At the HSE06 level, monoclinic Ca₂BiMnO₆ (P2₁/c, no. 14) shows a computed minimum vertical gap between the valence and conduction bands of 1.42 eV, a density of 5.97 g/cm^3 and an E_compound − E_competing phases of 74 meV atom⁻¹.

At the r2SCAN+rVV10 level, CsAuSe4 (Cmcm) shows a computed minimum vertical gap between the valence and conduction bands of 0.87 eV and a computed E_g^SOC of 0.57 eV.

According to r2SCAN0, cubic SrB₆ (strontium hexaboride) (Pm3̄m, no. 221) has a computed minimum vertical gap between the valence and conduction bands of 1.13 eV. In the lab, it shows a band gap of 1.15 eV (cubic hexaboride, single crystal, ARPES).

According to HSE06, orthorhombic TeSe (Fddd, no. 70) has a computed minimum vertical gap between the valence and conduction bands of 1.29 eV, a computed E_g^SOC of 1.12 eV and a computed minimum direct band gap with spin-orbit coupling of 1.26 eV. When Se0.5Te0.5 (alloy, P3121) is measured, the optical gap is 0.75 eV (approximate, nominal composition, optical absorption).

According to HSE06, orthorhombic Rb₃TaTe₂Se₂ (Fmm2, no. 42) has a computed minimum vertical gap between the valence and conduction bands of 2.40 eV, a computed E_g^SOC of 2.29 eV and a computed minimum direct band gap with spin-orbit coupling of 2.29 eV.

At the HSE06 level, Ba3Sr3Sb4As2 (P-62m) shows a computed minimum vertical gap between the valence and conduction bands of 1.28 eV, a computed E_g^SOC of 0.36 eV and a computed minimum direct band gap with spin-orbit coupling of 1.23 eV.

According to HSE06, trigonal TlIrIO₆ (P312, no. 149) has a computed minimum vertical gap between the valence and conduction bands of 1.58 eV.

At the r2SCAN level, trigonal RbK₂DyV₂O₈ (P3̄m1, no. 164) (remark: 4f levels left out) shows a computed minimum vertical gap between the valence and conduction bands of 3.91 eV.

At the HSE06+D3 level, scheelite-type sodium lanthanum tungstate (I4̄, no. 82) shows a computed minimum vertical gap between the valence and conduction bands of 5.84 eV, a computed E_g^SOC of 5.75 eV, a density of 6.77 g/cm^3 and an E_compound − E_competing phases of -29 meV atom⁻¹. Experiment gives NaLaW2O8 (I41/a) an optical gap of 4.07 eV (powder, UV absorption spectroscopy).

According to HSE06, tetragonal BaBe₂N₂ (I4/mcm, no. 140) has a computed minimum vertical gap between the valence and conduction bands of 2.39 eV and a computed E_g^SOC of 2.34 eV.

According to HSE06, monoclinic NaTiBr₄ (P2/m, no. 10) has a computed minimum vertical gap between the valence and conduction bands of 2.86 eV.

According to HSE06, hexagonal KAs₄O₆At (P6/mmm, no. 191) has a computed minimum vertical gap between the valence and conduction bands of 3.75 eV, a computed E_g^SOC of 3.04 eV and a computed minimum direct band gap with spin-orbit coupling of 3.47 eV.

According to HSE06, LuAg2ScO4 (P-3m1) has a computed minimum vertical gap between the valence and conduction bands of 4.09 eV and a computed E_g^SOC of 3.49 eV.

At the r2SCAN+rVV10 level, monoclinic Rb₆AuBr₃Cl₂ (C2/m, no. 12) shows a computed minimum vertical gap between the valence and conduction bands of 3.82 eV and a computed E_g^SOC of 3.71 eV.

At the HSE06 level, Mg4ZnSe5 (R3m) shows a computed minimum vertical gap between the valence and conduction bands of 3.05 eV, a computed E_g^SOC of 2.92 eV and a computed minimum direct band gap with spin-orbit coupling of 2.92 eV.

According to HSE06, orthorhombic ErGaO₃ (Pnma, no. 62) (remark: 4f levels left out) has a computed minimum vertical gap between the valence and conduction bands of 5.82 eV and a computed E_g^SOC of 5.80 eV.

At the HSE06 level, trigonal BaCa₂O₃ (P3̄m1, no. 164) shows a computed minimum vertical gap between the valence and conduction bands of 4.07 eV.

According to HSE06, monoclinic Na₂ZnBe₂O₄ (C2/m, no. 12) has a computed minimum vertical gap between the valence and conduction bands of 4.20 eV and a computed E_g^SOC of 4.20 eV.

At the HSE06+D3 level, monoclinic Ga₄Se₃S (P2/m, no. 10) shows a computed minimum vertical gap between the valence and conduction bands of 2.40 eV, a density of 4.88 g/cm^3 and an E_compound − E_competing phases of 28 meV atom⁻¹.

At the HSE06 level, orthorhombic Cu(AsF₆)F (Imma, no. 74) shows a computed minimum vertical gap between the valence and conduction bands of 5.00 eV.

At the HSE06 level, monoclinic Ba₂Zn₃F₁₀ (C2/m, no. 12) shows a computed minimum vertical gap between the valence and conduction bands of 7.06 eV and a computed E_g^SOC of 7.00 eV.

At the HSE06 level, ScCrCl6 (C2) shows a computed minimum vertical gap between the valence and conduction bands of 4.14 eV.

According to r2SCAN+U, triclinic TlMnF₆ (P1̄, no. 2) has a computed minimum vertical gap between the valence and conduction bands of 1.71 eV and a computed E_g^SOC of 1.67 eV.

According to HSE06, rhombohedral ZnCoF₆ (R3̄, no. 148) has a computed minimum vertical gap between the valence and conduction bands of 3.67 eV.

At the HSE06 level, rhombohedral Sr₄ZnRe₂O₁₂ (R3̄m, no. 166) shows a computed minimum vertical gap between the valence and conduction bands of 3.30 eV, a computed E_g^SOC of 3.24 eV and a computed minimum direct band gap with spin-orbit coupling of 3.24 eV.

At the HSE06 level, monoclinic AuInS₂ (P2₁, no. 4) shows a computed minimum vertical gap between the valence and conduction bands of 1.61 eV, a computed E_g^SOC of 1.49 eV and a computed minimum direct band gap with spin-orbit coupling of 1.49 eV.

At the HSE06 level, Li2CrVO4 (P2/m) shows a computed minimum vertical gap between the valence and conduction bands of 3.05 eV.

At the HSE06 level, monoclinic La₂MnScSe₆ (P2₁/c, no. 14) shows a computed minimum vertical gap between the valence and conduction bands of 0.17 eV.

At the r2SCAN+rVV10 level, HgAlBr4 (P-1) shows a computed minimum vertical gap between the valence and conduction bands of 2.82 eV and a computed E_g^SOC of 2.66 eV.

According to SCAN, Pd3P2S8 (P-3m1) has a computed minimum vertical gap between the valence and conduction bands of 1.91 eV.

According to HSE06, monoclinic Na₂Cu₂PoO₆ (C2/m, no. 12) has a computed minimum vertical gap between the valence and conduction bands of 2.42 eV.

According to HSE06, trigonal Th₂(CN₂)N₂ (P3̄m1, no. 164) has a computed minimum vertical gap between the valence and conduction bands of 3.11 eV, a density of 7.76 g/cm^3 and an E_compound − E_competing phases of -175 meV atom⁻¹.